DFT results

Ca2CoIr3 [R-3m] by r²SCAN => net magnetization 0.29 Bohr magnetons per atom
ordered CdSb0.5As0.5 [P2_1/c], temperature: 600, carriers: holes, doping: 19 by phonons at Γ and the response to a field (r2SCAN+rVV10) => ε_static as supplied to AMSET 30.0, effective POP energy 10 meV
double perovskite Ba2NiWO6, start: r²SCAN by G0W0@r2SCAN => G₀W₀(r²SCAN) bandgap 4.01 eV, minimum direct quasiparticle gap within a single spin channel (G_0W_0, r²SCAN starting point) 4.02 eV, energy separation between spin-up and spin-down conduction band edges from one-shot GW on r2SCAN 0.00 eV, VBM spin splitting from G0W0 with an r2SCAN starting point 0.00 eV; vs experiment: band gap = 3.2 eV (powder, UV-visible diffuse reflectance)
Rh2PdZn4 [I4/mmm] by r²SCAN => electric field gradient V_zz at Zn 7.89 ×10²¹ V/m², EFG asymmetry (Zn) 0.28, Zn quadrupolar coupling constant C_Q (absolute value) 23.3 MHz, highest Zn NQR frequency 6.88 MHz
Ba2Pd2Al [R-3m] by r2SCAN+rVV10 => electric field gradient V_zz at Pd 6.20 ×10²¹ V/m², EFG asymmetry (Pd) 0.00, Pd quadrupolar coupling constant C_Q (absolute value) 98.9 MHz, highest Pd NQR frequency 29.7 MHz, electric field gradient V_zz at Al 2.66 ×10²¹ V/m²
NiAuSn [Pnma] by r²SCAN => mean atomic volume 17.6 Å^3/atom
Sn3As2P [I4/mmm] by r²SCAN => imaginary part of the interband dielectric function at 3 eV 17, imaginary part of the interband dielectric function at 5 eV 2.6
Sr2BeSi [P63/mmc] by r2SCAN+rVV10 => mean atomic volume 29.6 Å^3/atom
YCu2GeP [I4mm] by LDA => density of states within about 0.2 eV of the Fermi energy 0.465 states/eV per atom
CuAgHgGeS4 [I-4] by MS2 => heat of formation -0.21 eV atom⁻¹
TiMnGa [I4mm] by PBEsol => Hill shear modulus 91.88 GPa, Hill-averaged Young's modulus 234.1 GPa, elastic tensor component C11 282.8 GPa, elastic tensor component C12 120.1 GPa, elastic tensor component C13 126.7 GPa
IrIn5 [I4/mcm] by PBEsol => G 25 GPa, modulus of elasticity 69 GPa
Mg2Co3O8 [P6_3mc] by r2SCAN+U => VBM offset between the two spin channels 0.24 eV, opposite-spin CBM relative to the overall CBM 0.47 eV
WAu5 [P-62m], (0001) plane strained biaxially by +2.4% by EAM (force field) => mean atomic volume 17.7 Å^3/atom
Sr(SCN)2 [C2/c], interstitial N by r2SCAN with HSE06 band edges => ε(2-/3-) − E_v 4.28 eV, E_c − ε(2-/3-) 0.73 eV
C10H18MnN4O10 [C2/m] by r2SCAN+U+rVV10 => convex hull distance ΔE_hull 186 meV per atom, ρ 1.81 g/cm^3